With r2SCAN+rVV10, we obtain for ZrSi<sub>2</sub>(010) with a NiMnSb(100) overlayer a work of separation W<sub>sep</sub> of 3.89 J/m^2, a shortest interfacial contact distance of 2.19 Å and a work function of the film minus that of the substrate of -1.58 eV.
With DFT-r2SCAN, we obtain for Ti6SiSb2 (P-62m) an E<sub>form</sub> of -0.64 eV atom⁻¹.
Calculations on Hf3Pt2AuZn3 (P-62m) with DFT-r2SCAN yield a calculated electronic band gap of 0.00 eV.
Calculations on VRhGa<sub>2</sub> (Pmmn) with DFT-r2SCAN yield an E<sub>form</sub> of -0.46 eV atom⁻¹.
With r2SCAN+rVV10, we obtain for F-43m ZnSe(110) on Amm2 BaTiO3(010) a work of separation W<sub>sep</sub> of 1.04 J/m^2, a shortest interfacial contact distance of 2.01 Å and an interface dipole potential of 1.83 eV.
With DFT (LDA), we obtain for B1 TaC (remark: without LO-TO splitting) a highest Γ-point phonon frequency of 572 cm-1.
Calculations on Sb<sub>Te</sub> in MgTe<sub>2</sub>O<sub>5</sub> (Pbcn) (in the growth that favours it most) with r2SCAN with HSE06 band edges (remark: further charges may be stable) yield an energy of defect formation with the Fermi level at the gap centre of 0.61 eV.
With r2SCAN+rVV10, we obtain for ScPSe2S2 (P-1) an rms atomic displacement of scandium per Cartesian direction at 298 K of 0.116 Å, an rms atomic displacement of phosphorus per Cartesian direction at 298 K of 0.111 Å, an rms atomic displacement of selenium per Cartesian direction at 298 K of 0.125 Å and an rms atomic displacement of sulfur per Cartesian direction at 298 K of 0.124 Å.
With DD-r2SCANH with spin-orbit coupling, we obtain for CsCuZrS<sub>3</sub> (Cmcm) a difference between the lowest direct and fundamental band gaps (E<sub>dir</sub> − E<sub>g</sub>) in DD-r2SCANH of 0.00 eV.
Measurements on SrBiO2I (Cmcm) find a volume of 22.80 Å³/atom (diffraction). Calculations on SrBiO<sub>2</sub>I (Cmcm) with DFT-r2SCAN yield a V/N of 23.3 Å³ per atom.
With r2SCAN+rVV10 shifted to the HSE06 gap, we obtain for CaZnAsCl (R-3m) a n(E ⊥ c) at 589 nm of 2.90 and a RI at 589 nm (along c) of 2.64.
With DFT-r2SCAN, we obtain for SrGeO<sub>3</sub> (P2<sub>1</sub>2<sub>1</sub>2<sub>1</sub>) (remark: signs depend on the cell's orientation) a clamped-ion electro-optic coefficient r<sub>63</sub> of 0.16 pm/V, a clamped-ion electro-optic coefficient r<sub>52</sub> of 0.17 pm/V and a clamped-ion electro-optic coefficient r<sub>41</sub> of 0.17 pm/V.
Calculations on K<sub>2</sub>NaVI<sub>6</sub> (R-3) with r2SCAN+U+rVV10 yield an unsigned on-site spin magnetic moment (V, w/ SOC) of 2.02 Bohr magnetons and a net spin magnetisation including spin-orbit coupling of 2.01 μB per formula unit.
With DFT-r2SCAN, we obtain for SrAg(HF<sub>2</sub>)F<sub>4</sub> (P-1) a principal component of the electric field gradient at the silver site of -19.2 ×10²¹ V/m², an asymmetry parameter of the electric field gradient at Ag of 0.27, a principal component of the electric field gradient at the strontium site of -2.39 ×10²¹ V/m², an asymmetry parameter of the electric field gradient at Sr of 0.64, a Sr quadrupolar coupling constant C<sub>Q</sub> (absolute value) of 17.6 MHz and a highest NQR transition frequency for Sr of 2.83 MHz.
With DFT-r2SCAN, we obtain for Y2Cu4AuGa3 (P-4m2) a V/N of 17.2 Å³ per atom.
Calculations on BaNd2ZnO5 (I4/mcm) with DFT-r2SCAN yield a bulk modulus K of 129 GPa.
With DFT-r2SCAN, we obtain for Co<sub>4</sub>Cu (I4/m) a Cu quadrupolar coupling constant C<sub>Q</sub> (absolute value) of 5.05 MHz and a highest NQR transition frequency for Cu of 2.53 MHz.
With DFT-HSE06, we obtain for elpasolite Cs2LiLaCl6 (Fm-3m) a calculated smallest direct gap of 6.32 eV and a calculated energy gap including spin-orbit interaction of 6.24 eV.
Calculations on LiCu<sub>2</sub>Ge (Fm-3m) with G0W0@r2SCAN yield a τ<sub>e</sub> at 2 eV (G₀W₀) of 22.5 fs, a G0W0 electron inelastic mean free path at 2 eV of 16.6 nm, a G0W0 electron inelastic mean free path at 5 eV of 3.8 nm, a G0W0 quasiparticle lifetime of holes 2 eV below the Fermi level of 10.7 fs and an inelastic mean free path (IMFP) of 2 eV holes from G₀W₀ of 5.0 nm.
Calculations on Cs2SnS3 (C2/m) with DFT-HSE06 yield a calculated electronic band gap of 3.51 eV.
With r2SCAN+rVV10 shifted to the HSE06 gap, we obtain for wurtzite CdSe (P63mc) a calculated onset–gap separation (E<sub>onset</sub> − E<sub>gap</sub>) of 0.04 eV, a direct absorption onset at α = 10 μm⁻¹ of 3.04 eV, a coefficient of direct absorption for 589 nm light of 5.3 per μm and an ideal solar cell efficiency η (thickness L = 0.5 μm, direct absorption) of 29.1 %.
With r2SCAN+rVV10, we obtain for C26H24Br2CuN4O8 (P-1) a density-of-states mass of conduction electrons of 13 m_0, an effective density of states for electrons at T = 300 K of 1.1e+21 cm⁻³, a ΔE to next CB (same spin) of 0.38 eV, a separation between the spin-up and spin-down conduction band minima of 0.38 eV, a m<sub>dh</sub>* of 15 m_0 and a N<sub>v</sub> at 300 K of 1.4e+21 cm⁻³.
Calculations on AgAuSe<sub>4</sub> (P2/c) with DFT-r2SCAN yield a 4d-projected electron count per Ag site in the occupied bands of 9.8, a normalized first moment of the occupied Ag 4d projected density of states about the VBM of -3.85 eV, a 5d-projected electron count per Au site in the occupied bands of 9.3, a normalized first moment of the occupied Au 5d projected density of states about the VBM of -4.93 eV, a 4p-projected electron count per Se site in the occupied bands of 4.3 and a normalized first moment of the occupied Se 4p projected density of states about the VBM of -3.52 eV.
Calculations on HfRh<sub>3</sub>H (Pm-3m) with DFT-r2SCAN yield a N(E<sub>F</sub>) including spin-orbit coupling of 0.43 per eV per atom and a cohesive energy including spin-orbit coupling of 5.53 eV atom⁻¹.